{"formula": "Bi3O2S3", "sg": "I4/mmm", "expt.": "volume 20.31 Å³/atom (diffraction)", "xc": "r2SCAN+D4", "mean atomic volume [Å³/atom]": 20.6}